First-principles data

* ilmenite SnCdO$_{3}$: r2SCANh magnetic moment per atom 0.00 μB per atom
* GeBi$_{2}$Te$_{4}$ (R$\bar{3}$m), 2D slab, 1L: DFT (LDA) cleaving energy 0.34 J m⁻²
* ZnMg$_{2}$O$_{3}$ (C2/m): DFT (PBEsol) ε$_{s}$ 13.8
* GaRbH$_{4}$ (I4$_{1}$/amd): hybrid DFT (HSE06) calculated minimum vertical gap between the valence and conduction bands 5.76 eV
* Mn$_{5}$Na$_{3}$Si$_{8}$O$_{24}$ (C2/m): r2SCAN+U+rVV10 max. atomic moment 4.11 μB, μ_0M_s 0.57 T, energetic preference for ferromagnetism over the lowest-lying alternative ordering 2 meV per magnetic atom
* gamma-Ni$_{2}$SiO$_{4}$: WC largest local magnetic moment (spin contribution) 1.567 μB; vs experiment: Ni2SiO4 (Pnma): ordered moment = 2.08 μB (for Ni, 2 K, neutron powder diffraction)
* InGa2AlAs4 (P-42m): PET-OMAD-S (machine-learned potential) formation energy per atom -0.30 eV atom⁻¹
* rock-salt ScSb (Fm-3m): DFT (r2SCAN) D(E) averaged from about 0.2 eV below to about 0.2 eV above E$_{F}$ 0.145 states/eV per atom, orientationally averaged unscreened plasma frequency 2.644 eV, direction-averaged ρλ 49.24 10⁻¹⁶ Ω m²
* Nb$_{2}$TlO$_{4}$N (P2$_{1}$/m): r2SCAN+rVV10 formation energy per atom -2.19 eV atom⁻¹
* ordered AuBr$_{0.5}$Cl$_{0.5}$ (I4$_{1}$md), temperature: 300, doping: 19: a relaxation time of 10 fs in r2SCAN power factor S²σ at optimal electron doping at 300 K for a relaxation time of 10 fs 1.8 μW/(cm K²), power factor S²σ at optimal hole doping at 300 K for a relaxation time of 10 fs 5.9 μW/(cm K²)
* FeCoNa$_{2}$F$_{6}$ (C2/m): CHGNet 0.3.0 (machine-learned potential) Hill-averaged shear modulus G$_{H}$ 8.78 GPa, Young's modulus (Voigt–Reuss–Hill average) 24.59 GPa, Poisson's ratio (Hill) 0.400, polycrystalline longitudinal sound velocity 3.760 km s⁻¹, transverse elastic wave velocity in the polycrystal 1.534 km s⁻¹, Θ$_{D}$ (elastic) 224.4 K
* skutterudite IrAs$_{3}$: DFT (r2SCAN) magnetic moment per atom 0.00 μB per atom
* GdO(OH) (P21/m): DFT (PBE) density 6.66 g cm⁻³, energy relative to competing phases -24 meV/atom, cohesive energy (E$_{coh}$) 5.63 eV atom⁻¹
* CrVO4 (I41md), gap: HSE06, wavelength: 589, thickness: 500: r2SCAN+U with independent particles and HSE06's gap ion-clamped dielectric constant within the independent-particle approximation (IPA) 9.32
* MgNa$_{6}$Se$_{3}$S (P6$_{3}$mc): r2SCAN+rVV10 formation energy per atom -1.31 eV atom⁻¹
* Cs$_{2}$HBr$_{3}$Cl$_{2}$ (R$\bar{3}$m): DFT (r2SCAN) magnetic moment per atom 0.00 μB per atom